First-principles data

crystal  space group  case  functional  remark  result  measured
TlUO3F  P21/m  -  r²SCAN  -  formation energy per atom -2.84 eV atom⁻¹  -
TiPtSi  F-43m  -0.5% biaxial strain in the (001) plane  PET-MAD-S 1.6 (machine-learned potential)  -  average lattice thermal conductivity at 300 K 38.41 W m-1 K-1; κ_L (⊥ c, 300 K) 37.95 W m-1 K-1; lattice thermal conductivity κ_L along c at 300 K 39.33 W m-1 K-1; direction-averaged lattice contribution to the thermal conductivity at 300 K with every element isotopically pure 39.82 W m-1 K-1  -
Sr2TmRuO6  P21/c  -  r2SCAN and HSE06  -  ε_s 21.7  -
CaAgBiCl6  P-31c  -  r2SCAN+rVV10  -  EFG tensor eigenvalue V_zz for Ag 0.60 ×10²¹ V/m²; asymmetry parameter η of the Ag EFG tensor 0.00; EFG tensor eigenvalue V_zz for Ca 0.57 ×10²¹ V/m²; asymmetry parameter η of the Ca EFG tensor 0.00; magnitude of the Ca quadrupole coupling constant 0.566 MHz; frequency of the uppermost Ca NQR line 0.121 MHz  -
BiFeO4  I41/a  -  HSE  -  theoretical energy band gap 0.99 eV  -
largely disordered AlPd electrode on ZrO2, with 2 O/nm² at the interface  -  -  r²SCAN  a learned potential made the glass; this method failed its lab check  effective workfunction Φ_eff 3.872 eV  -
I41/a BaWO4(001) with a Pm-3m LuMg(100) overlayer  -  -  r2SCAN+rVV10  -  minimum distance across the interface d_min 2.09 Å; interfacial dipole 1.01 eV  -
Sc2(CN2)3  R-3c  Mg substituting for Sc (Mg_{Sc})  r2SCAN with HSE06 band edges  further charges may be stable  ZPL position for electron capture by a center of charge 0 3.66 eV; relaxation energy E_rel (electron capture, initial charge 0) 0.73 eV; average phonon energy for electron capture in charge state 0 66 meV; lower-bound Huang-Rhys factor for capture of an electron by the defect with charge 0 11.0; classical energy barrier to non-radiative electron capture by the defect in charge state 0 2.92 eV; emission peak energy for radiative electron capture in charge state 0 2.93 eV  -
Tl2HgSn3Br8  R3m  -  r2SCAN+rVV10  -  energy above hull (E_hull) 138 meV/atom; cohesive energy E_c 2.67 eV atom⁻¹; theoretical density 4.88 g/cm3; formation energy with SOC -0.651 eV atom⁻¹  -
Y2Au4Al  R-3m  -  r²SCAN  -  unscreened free-carrier plasma energy ħω_p 3.90 eV; smallest principal Drude plasma energy ħω_p 3.38 eV; lowest volume plasmon energy E_p 12.47 eV; plasmonic quality factor −ε_1/ε_2 at 633 nm 0.26; total solar absorptance of an opaque surface 41 %; T_vis of a 10 nm film 35 %  -
NaCrP2S6  P21/c  -  r²SCAN  -  energy above hull (E_hull) 12 meV/atom; cohesive energy E_c 3.63 eV atom⁻¹; theoretical density 2.38 g/cm3  -
Ce3PuO8  Cmmm  -  r²SCAN  -  N_v at 300 K 4.4e+20 cm⁻³; spacing between the uppermost valence band and the next one of like spin 0.18 eV; magnitude of the VBM offset between spin channels 1.21 eV  -
Sc2Ir5P2  P4/mmm  -  r²SCAN  -  compression modulus 234 GPa  -
PdAu6Sn  P-6m2  -  r²SCAN  -  V/N 17.8 Å³/atom  -
Pm-3m BaZrO3(100) covered by Cmcm SnSe(010)  -  -  r2SCAN+rVV10 with HSE06 band edges  -  VBM of SnSe relative to BaZrO3 2.41 eV; CBM of SnSe relative to BaZrO3 -1.78 eV  -
OsSbTe  P21/c  -  an optimally tuned hybrid with spin-orbit coupling  -  theoretical energy band gap 1.09 eV  -
ScAu2Zn3  P6/mmm  -  r²SCAN  -  C11 188 GPa; C12 85.0 GPa; C13 77.1 GPa; C33 231 GPa; C44 45.7 GPa  -
CaNi2GeN  Cmcm  -  r²SCAN  -  number of 3d electrons per nickel atom in filled states 8.7; DOS-weighted average of E − E_F over occupied Ni 3d states -2.50 eV; number of 4s electrons per germanium atom in filled states 1.6; DOS-weighted average of E − E_F over occupied Ge 4s states -9.57 eV; number of 4p electrons per germanium atom in filled states 3.2; DOS-weighted average of E − E_F over occupied Ge 4p states -3.79 eV  -
SmTaO4  C2/c  -  r²SCAN  4f levels left out  energy above hull (E_hull) 0.0 meV/atom; theoretical density 8.51 g/cm3; formation energy with SOC -3.515 eV atom⁻¹  density = 8.55 g/cm³ (X-ray diffraction)
Zr3N2  R-3c  -  r²SCAN  -  Zr 4d partial density of states at the Fermi level per eV per Zr atom 0.51; N 2p partial density of states at the Fermi level per eV per N atom 0.084  -
ordered Mg0.2Zn0.8O  Immm  -  MS0  doubtful: it includes the strain energy of another functional's geometry  formation energy per atom -1.67 eV atom⁻¹  -
K3Si(NO3)F6  P63/mmc  -  r²SCAN  -  EFG tensor eigenvalue V_zz for Si 0.016 ×10²¹ V/m²; asymmetry parameter η of the Si EFG tensor 0.00; EFG tensor eigenvalue V_zz for N -0.36 ×10²¹ V/m²; asymmetry parameter η of the N EFG tensor 0.00; magnitude of the N quadrupole coupling constant 0.180 MHz; frequency of the uppermost N NQR line 0.135 MHz  -
SrTiV2O8  C2/c  -  r²SCAN  -  number of 3d electrons per titanium atom in filled states 1.9; normalized first moment of the occupied Ti 3d projected density of states about the VBM -3.17 eV; number of 3d electrons per vanadium atom in filled states 2.9; normalized first moment of the occupied V 3d projected density of states about the VBM -2.96 eV; number of 2p electrons per oxygen atom in filled states 4.8; normalized first moment of the occupied O 2p projected density of states about the VBM -1.97 eV  -
quadruple perovskite Cu3CdFe4O12  -  -  r2SCAN+U  -  compression modulus 204 GPa  -
NaAgCdSe2  P3m1  -  r2SCAN+rVV10  -  conduction-band effective mass 0.12 m_e  -
SrHf14Si9  Cm  two dopants in close proximity  r²SCAN  -  a-axis lattice constant 13.67 Å; lattice parameter b 13.74 Å; unit cell dimension c 9.663 Å; d_min(Sr–Sr) 3.081 Å  -
CeRh3  Pm-3m  -  PBEsol + spin-orbit coupling  -  resistivity temperature coefficient α at 300 K 0.36 % per K; ρ(77 K) 2.0 uOhm cm; 300 K resistivity of a 8 nm line along the most conductive of the three axes 18 uOhm cm; current-weighted average electron MFP ⟨ℓ⟩ at 300 K 7.2 nm; Drude momentum relaxation time at 300 K 14 fs; electronic thermal conductivity from the Wiedemann–Franz law at 300 K 61 W m-1 K-1  -
glassy (SiO2)0.76(ZrO2)0.24  -  -  r2SCAN+rVV10  a learned potential made the glass; the cells have voids  mass per unit volume 2.84 g/cm3  -
Rb5KI6  C2/m  -  r2SCAN+rVV10  -  average net Bader charge per Rb atom 0.82 e; average net Bader charge per K atom 0.84 e; average net Bader charge per I atom -0.82 e  -
Mg3Ni8Sn  R3m  -  r²SCAN  -  R(450 nm) 49 %; R(550 nm) 65 %; R(633 nm) 67 %; R(650 nm) 67 %  -
GeO2  C2  -  r2SCAN shifted to the HSE06 gap  -  refractive index at 589 nm in a direction 37° from the a axis 1.59; real part of the refractive index for E ∥ b at 589 nm 1.61; n at 589 nm along the indicatrix axis 41° from the crystallographic c axis 1.61  GeO2 (P3221): refractive index = 1.695 (single crystal, at 589 nm, in the basal plane, polarizing microscope)
HfIr2Zn  Fm-3m  -  r²SCAN  -  formation energy per atom -0.80 eV atom⁻¹  -